Crystal	Symmetry	Case	Functional	Remark	Result	observed
potassium trichlorostannate	R3c, rhombohedral	-	r²SCAN+rVV10	-	formation energy per atom -1.64 eV per atom	-
Hf₂Rh₃In	P3̄m1, trigonal	-	r2SCAN	-	real part of the dielectric function at 633 nm 4.1; ε_2 at 633 nm 10	-
cobalt monosilicide	Pnma, orthorhombic	-	r2SCAN	-	shear modulus 135 GPa; Young's modulus of elasticity 329 GPa; negative ratio of transverse to axial strain 0.22; D_calc 6.29 g cm⁻³; bulk modulus (K) 189 GPa; A^U 0.47	CoSi (P213): density 6.57 g/cm³, bulk modulus 207 GPa
amorphous Hf2Si2O5N2	-	Ag on Si's site, mean over sites	HSE06	this method failed its lab check in oxides; a learned potential made the glass	charge-state transition level (0/-) referenced to the VBM 1.29 eV; charge-state transition level (0/-) under the CBM 3.10 eV; charge-state transition level (2-/3-) referenced to the VBM 2.09 eV; charge-state transition level (2-/3-) under the CBM 2.30 eV; charge-state transition level (0/2-) referenced to the VBM 1.79 eV; charge-state transition level (0/2-) under the CBM 2.60 eV	-
CdGe2O5	P-1	-	r2SCAN	-	Pugh ratio (K/G) 2.17; longitudinal speed of sound 6.00 km s⁻¹; shear wave velocity 3.21 km s⁻¹; mean sound speed 3.58 km s⁻¹; characteristic Debye temperature Θ 476 K; minimum lattice thermal conductivity κ_min 1.4 W/(m K)	-
VNiPt4	Cmmm	-	r2SCAN	-	EFG tensor eigenvalue V_zz for V -1.01 ×10²¹ V/m²; quadrupole asymmetry parameter for vanadium 0.47; magnitude of the V quadrupole coupling constant 1.27 MHz; max. NQR freq. (V) 0.266 MHz; EFG tensor eigenvalue V_zz for Ni 2.26 ×10²¹ V/m²	-
tetragonal LaPt₂Ge₂	-	-	r2SCAN	-	5d-projected electron count per La site in the occupied bands 2.1; occupied La 5d band centre relative to E_F -2.85 eV; 4f-projected electron count per La site in the occupied bands 0.2; occupied La 4f band centre relative to E_F -2.23 eV; 5d-projected electron count per Pt site in the occupied bands 8.9; occupied Pt 5d band centre relative to E_F -3.89 eV	-
Pr2CuFeO6	P21/c	-	derived from displacements and Berry phases for the dielectric response (r²SCAN+U)	-	lowest IR-active phonon frequency 124 1/cm	-
amorphous germanium-tellurium-selenium (14 at.% Ge, 46 at.% Te and 40 at.% Se)	-	-	r²SCAN+rVV10	a learned potential made the glass; this method failed its lab check; its conductivities tend to be low	Allen-Feldman thermal conductivity at 100 K 0.121 W/(m K); Allen-Feldman thermal conductivity at 150 K 0.125 W/(m K); Allen-Feldman thermal conductivity at 200 K 0.127 W/(m K); Allen-Feldman thermal conductivity at 250 K 0.128 W/(m K); Allen-Feldman thermal conductivity at 400 K 0.129 W/(m K); Allen-Feldman thermal conductivity at 500 K 0.129 W/(m K)	-
magnesium cobalt hydride	P4/nmm, tetragonal	-	r2SCAN	-	shear modulus 60 GPa; Young's modulus of elasticity 143 GPa	-
SrNdIO₆	P3̄1c, trigonal	-	r²SCAN shifted to the HSE06 gap	-	long-wavelength refractive index 1.80; electronic contribution to the dielectric constant 3.24; optical constant n at 589 nm 1.83; optical birefringence (λ → ∞) 0.088; birefringence Δn at 589 nm 0.092; Abbe no. 43	-
La₂Pt₇	R3̄m, rhombohedral	-	r2SCAN	-	lanthanum 5d density of states at the Fermi energy per eV per lanthanum atom 0.44; lanthanum 4f density of states at the Fermi energy per eV per lanthanum atom 0.062; platinum 5d density of states at the Fermi energy per eV per platinum atom 0.76	-